Calculated properties

Calculations on a neutral Se_S center (next to 6 Cd) in SnCd₂S₂Se [P3m1] (24-atom cell, chemical potentials of the pure elements) with DFT-LDA (remark: doubtful: it includes the strain energy of another functional's geometry) yield a defect formation energy of 0.12 eV.
Calculations on Sn2PbGeSe8 [P2/m] with rVV10 (remark: doubtful: the cell and its end members may not have kept one structure) yield a Sn₃GeSe₈–Pb₃GeSe₈ mixing energy (P2/m endmembers as reference) of 21.52 meV/atom.
With r2SCAN+rVV10 with HSE06 band edges, we obtain for a Mgᵢ center in NiAs-type magnesium telluride (remark: further charges may be stable) a (2+/1+) CTL above the VBM of 1.46 eV, a (2+/1+) CTL below the CBM of 0.05 eV, a (1+/0) CTL above the VBM of 1.50 eV and a donor ionization energy (1+/0) of 0.01 eV.
Calculations on B33 HfNi [Cmcm] with r2SCAN meta-GGA yield an imaginary dielectric function ε_2 (interband only) at 3 eV of 13 and an imaginary dielectric function ε_2 (interband only) at 5 eV of 10.
Calculations on GdCeCl₃ [C2/m] with r2SCAN+U yield a valence-band separation E_v1 − E_v2 within the VBM spin channel of 0.03 eV.
Calculations on C14H10ClNO6 [P-1] with r2SCAN meta-GGA yield a r2SCAN band gap without spin-orbit coupling of 3.42 eV.
With r2SCAN meta-GGA, we obtain for AlAu₆MgBa₂ [R3̄m] a mean atomic volume of 25.1 A^3/atom.
Calculations on UMgSr₂S₅ [Cmc2₁] with r2SCAN meta-GGA yield a conduction-band effective mass of 8.30 m₀.
Calculations on W2Mo9 [C2/m] with r2SCAN meta-GGA yield a smallest molybdenum–molybdenum separation d_min of 2.73 Å and a shortest W–Mo bond length of 2.73 Å.
Calculations on Al on C's site in 8H-SiC [P63mc] (site 2b at 1/3 2/3 0.22) with r2SCAN with HSE06 band edges (remark: further charges may be stable) yield an acceptor ionization energy (0/1-) of 1.96 eV and a (0/1-) CTL below the CBM of 0.69 eV. Measurements on SiC (4H, P63mc) find a defect level above the valence band of 200 meV (for Al, acceptor, approximate). Measurements on SiC (phase not stated) find a defect level above the valence band of 0.22 eV (for Al, acceptor, approximate).
Calculations on AlGa₃N₂P₂ [R3m] with PET-OMat-S (machine-learned potential) yield a wavenumber of the lowest-lying optical phonon at the Brillouin zone centre (negative if imaginary) of 69.97 cm⁻¹.
Calculations on delafossite copper tantalum nitride with r2SCAN meta-GGA yield an E_form of -0.70 eV atom⁻¹.
Calculations on the Al₃InN₂P₂(112̄0) surface [P3m1] (3.5 Å thin film) with HSE06 hybrid DFT (remark: doubtful: it includes the strain energy of another functional's geometry) yield an E_surf of 0.16 J m-2.
With DFT (PBEsol), we obtain for Cu₃Al₂Mo₃ [P4̄m2] a calculated energy gap of 0.00 eV.
Calculations on Cr2FeIr9 [P4/mmm] with r2SCAN meta-GGA yield a calculated energy gap of 0.00 eV.
With PET-OMAD-S (machine-learned potential), we obtain for LaCu2 [I41/amd] (remark: doubtful: it relaxed to a cell whose proportions differ from the given one's by over 8%) an E_form of -0.03 eV atom⁻¹.
Calculations on Pt₇Ca₂ [R3̄m] with r2SCAN meta-GGA yield a ρ × λ (worst axis) of 26.9 ×10⁻¹⁶ Ω m².
With r2SCAN+U+rVV10 shifted to the HSE06 gap, we obtain for Sn₂TiKCl₈ [P2/m] a calculated onset–gap separation (E_onset − E_gap) of 0.23 eV, an energy at which direct absorption first reaches 10 per micrometre of 3.92 eV, a coefficient of direct absorption for 589 nm light of 0.00 per μm and a limiting efficiency of a 0.5-micrometre-thick solar cell based on the direct absorption spectrum of 3.3 %.
With DFT-LDA, we obtain for the Ga₆NiLa₂(110) surface [Fm3̄m] (12.5 Å thin film) a calculated energy gap of 0.00 eV.
Calculations on PmTlSiS₄ [P2₁/m] with r2SCAN+rVV10 yield a sulfur 3p band centre (filled states only, valence band top at zero) of -1.94 eV.
Calculations on BaTe₄O₉ [C2/c] with HSEsol yield a mean atomic volume of 16.5 A^3/atom. In the lab, it shows a volume of 16.88 Å³/atom (293 K, diffraction).
Calculations on Ca2InSbO6 [R3] with RS-DDH yield a calculated energy gap of 4.48 eV. Experiment gives Ca2InSbO6 (P21/c) a band gap of 4.5 eV (powder, diffuse reflectance).
Calculations on the (105) surface of Ca4MgS5 [Immm] (ending in Ca4MgS5 over Ca4MgS5) with r2SCAN meta-GGA yield an E_surf of 0.50 J m-2.
Calculations on Tm2ZnS4 [Pnma] with r2SCAN meta-GGA yield a phonon cutoff frequency of 375 cm⁻¹, a phonon band centre of 190 cm⁻¹, a Debye temperature θ_D from the average phonon frequency of 364 K, a width of the largest phonon bandgap of 14 cm⁻¹, an energy of zero-point lattice vibrations of 35.3 meV/atom and a specific heat capacity at constant volume c_V (T = 298 K) of 0.302 kJ/(kg K).
Calculations on C₁₆H₁₈N₄S₂ [P2₁/c] with r2SCAN+rVV10 yield an average Bader volume per C atom of 9.8 Å³, an average Bader volume per H atom of 6.2 Å³, an average Bader volume per N atom of 13.8 Å³ and an average Bader volume per S atom of 30.1 Å³.
With r2SCAN+rVV10, we obtain for Ir(HF2)F4 [C2/m] a T_N of 11 K, a T_MFA of 17 K, a Curie–Weiss temperature of -19 K, a magnon band width of 4.7 meV, a largest spin-wave velocity of 3.1 km s⁻¹ and a slowest magnon speed of 1.2 km s⁻¹.
With HSE06 hybrid DFT, we obtain for GaInB₂As₄ [Amm2] a wavenumber of the lowest-lying optical phonon at the Brillouin zone centre (negative if imaginary) of 53.23 cm⁻¹.
With HSE06 hybrid DFT, we obtain for Li5SnAs3 [C2/c] a calculated energy gap of 0.00 eV.
With PBEsol+DMFT at 600 K with a fixed double counting, we obtain for PdY₂Ge₃ [P6/mmm] a magnetic-ion contribution to the states at the poorer edge of the DMFT gap (0 if there is no gap or a wide band sets it) of 0.00 %.
Calculations on Na₂RbAs [R3̄m] with BEEF-vdW (remark: without LO-TO splitting) yield a maximum zone-center phonon frequency (no LO-TO splitting) of 170 cm⁻¹.
With r2SCAN meta-GGA, we obtain for Zn₅Ba [Cmcm] a u_rms(Ba) along a at 298 K of 0.108 Å, a root mean square displacement (RMSD) of Ba along the crystallographic b axis at 298 K of 0.114 Å, a square root of the c-axis mean-square displacement (MSD) of Ba at 298 K of 0.099 Å, a u_rms(Zn) along a at 298 K of 0.111 Å, a root mean square displacement (RMSD) of Zn along the crystallographic b axis at 298 K of 0.101 Å and a square root of the c-axis mean-square displacement (MSD) of Zn at 298 K of 0.105 Å.
With MS-PBEl, we obtain for pyrite-type iridium(IV) oxide a near-Fermi-level density of states (DOS, window half-width ≈ 0.4 eV) of 0.621 states/eV per atom.